{"formula": "AgBiS₂", "sg": "R3̄m", "xc": "r2SCAN+rVV10", "maximum eigenvalue of the hole effective-mass tensor [m0]": 0.36, "vertical energy spacing from the valence band edge to the next band below [eV]": 0.70, "smallest vertical gap to the next band up among states near the conduction band edge [eV]": 1.41, "minimum energy spacing between the highest and second-highest valence bands near the band edge [eV]": 0.62, "maximum electron or hole effective mass over all directions [m0]": 2.63}
{"formula": "Re₃Te₂Se₂Br", "sg": "P1̄", "case": "ultrathin sheet, 2 layers", "xc": "PET-OMat-S+D3(BJ) (machine-learned potential)", "energy of cleavage [J/m^2]": 0.38}
{"formula": "CuCdPS₄", "sg": "I4̄", "xc": "r²SCAN", "theoretical energy band gap [eV]": 2.25}
{"formula": "SnO", "sg": "Pbcm", "case": "ultrathin sheet, 2 layers", "xc": "vdW-DF-cx", "energy of cleavage [J/m^2]": 0.49}
{"formula": "CoF3", "sg": "Cmmm", "case": "transition: Néel", "xc": "r2SCAN+U fit to orders", "mean-field Néel temperature T_N from energy mapping [K]": 888, "Curie–Weiss temperature ΘCW from exchange parameters fitted to magnetic orderings [K]": -1000, "magnon bandwidth W from a fit to the energies of magnetic configurations [meV]": 114, "spin-wave speed c from a spin model fitted to the energies of magnetic orderings [km/s]": 38.2}
{"formula": "MgPd₂Zn", "sg": "I4/mmm", "xc": "r²SCAN", "bulk elastic modulus [GPa]": 131}
{"formula": "Ba₂Bi", "sg": "I4/mmm", "xc": "r²SCAN", "formation energy from the elements [eV atom⁻¹]": -0.99}
{"formula": "β-TiCl₃", "case": "neutral titanium-site vacancy, 24-atom cell", "xc": "LDA", "remark": "doubtful: the average over energy may be far from the value at the Fermi level itself, and can even change the other way", "electronic density of states near the Fermi level (within about 0.4 eV) [states/eV per atom]": 0.103}
{"formula": "rhombohedral Sb2Te3", "sg": "R-3m", "case": "gap: HSE06, wavelength: 589, thickness: 500", "xc": "r2SCAN+D4 with independent particles and HSE06's gap, where absorption reaches 1 per μm", "absorption onset (α = 1 μm⁻¹) [eV]": 0.64}
{"formula": "HgPd2Se3", "sg": "P-3m1", "xc": "r²SCAN", "crystal density [g/cm3]": 8.50, "energy relative to competing phases [meV per atom]": -25, "cohesive energy of the solid [eV atom⁻¹]": 3.08, "Fermi-level density of states [per eV per atom]": 0.14}
{"formula": "CdCuSi", "sg": "P6₃/mmc", "xc": "PBEsol", "softest optical mode frequency at q = 0 (negative if unstable) [1/cm]": -38.61}
{"formula": "C", "sg": "Fd-3m", "case": "+0.8% uniaxial strain along [001]", "experimental value": "unstrained C (diamond, Fd-3m): band gap = 5.47 eV", "xc": "GW (G₀W₀@PBE)", "theoretical energy band gap [eV]": 5.36}